First-principles data

Formula; Space group; System; Functional; Remark; Result; measured
Ba3In2O6; I4/mmm, tetragonal; -; HSE06; -; lowest q = 0 optical phonon frequency ν_opt (minus sign if imaginary) 57.59 cm⁻¹; -
In6S7; P21/m, monoclinic; (10-2) face, top layer In, then 2 S, from the bulk band edges; HSE06; -; surface ionization potential (IP) 5.2 eV; -
Te0.48Ge0.25Sb0.2Si0.07 glass; -; -; r2SCAN+rVV10; "a learned potential made the glass; its conductivities tend to be high"; "amorphous limit of thermal conductivity (Cahill–Pohl) at 300 K 0.27 W/m-K; high-temperature k_min from the Cahill model 0.28 W/m-K; P-wave velocity VP 2.42 km/s; S-wave velocity 1.32 km/s"; -
NaLiSe; Pnma; -; r2SCAN+rVV10; -; "theoretical density 3.14 g/cc; signed distance to the hull of all other phases (positive above) -20 meV/atom; crystal binding energy relative to isolated atoms 3.17 eV/atom"; -
1T-Se2Sn; P-3m1, trigonal; -; LDA; -; V/N 24 Å3/atom; volume = 25.74 Å³/atom (diffraction)
In0.74Al0.13Hf0.13O1.57 glass; -; -; r2SCAN+rVV10; "a learned potential made the glass; this method failed its lab check; its conductivities tend to be low"; "Allen–Feldman thermal conductivity κAF at 300 K 0.782 W/m-K; heat diffusivity at 300 K 0.317 mm²/s"; -
BiBO3; P21/c; B vacancy; r2SCAN with HSE06 band edges; -; "N_unpaired (q = +2) 1; N_unpaired (q = +1) 0.00; N_unpaired (q = -1) 0.00; N_unpaired (q = -3) 0.00"; -
HgLi2S2Se2Si; Fmm2, orthorhombic; -; PBEsol; -; V/N 22 Å3/atom; -
antifluorite GeMg2; -; point defect v_Mg, under the most favorable growth conditions for the defect; r2SCAN with HSE06 band edges; -; E_form (EF at midgap) 1.29 eV; -
ordered Zr0.5Ti0.5GeO4; I-4, tetragonal; -; HSE06+BSE; -; "electron–hole binding energy of the lowest direct excitonic state 0.649 eV; lowest bright exciton energy 3.780 eV; real part of the complex refractive index at 589 nm with excitonic effects 2.372"; -
Se4SnZn2; I-4, tetragonal; point defect Sb_Sn, under the most favorable growth conditions for the defect; r2SCAN+rVV10 with HSE06 band edges; -; "formation energy E_f of the defect with charge +1 for a Fermi level at the top of the valence band -0.13 eV; formation energy E_f of the defect with charge 0 for a Fermi level at the top of the valence band 0.88 eV; formation energy E_f of the defect with charge -1 for a Fermi level at the top of the valence band 2.29 eV; formation energy E_f of the defect with charge -2 for a Fermi level at the top of the valence band 4.97 eV"; -
AgBaPS4; I-4, tetragonal; -; r²SCAN; signs depend on the cell's orientation; "SHG tensor component d31 15.2 pm/V; SHG tensor component d14 13.1 pm/V"; -
Ag2BaGeS2Se2; C2, monoclinic; -; r2SCAN+rVV10; -; incompressibility 43 GPa; -
Ce2LaO8U; Pmmm, orthorhombic; -; r2SCAN+U; -; V/N 14 Å3/atom; -
3R-AlCuO2; -; point defect v_Al, under the most favorable growth conditions for the defect; r2SCAN with HSE06 band edges; further charges may be stable; "formation energy E_f of the defect with charge -1 for a Fermi level at the top of the valence band 5.44 eV; formation energy E_f of the defect with charge -2 for a Fermi level at the top of the valence band 5.99 eV; formation energy E_f of the defect with charge -3 for a Fermi level at the top of the valence band 6.91 eV"; -
zinc-blende MgSe; F-43m; -; r²SCAN; -; "fixed-lattice dE_VBM/dT at 300 K 0.56 meV/K; fixed-lattice zero-point renormalisation of the valence band edge 112 meV; electron–phonon renormalisation of the valence band maximum at 300 K with fixed lattice parameters 232 meV"; -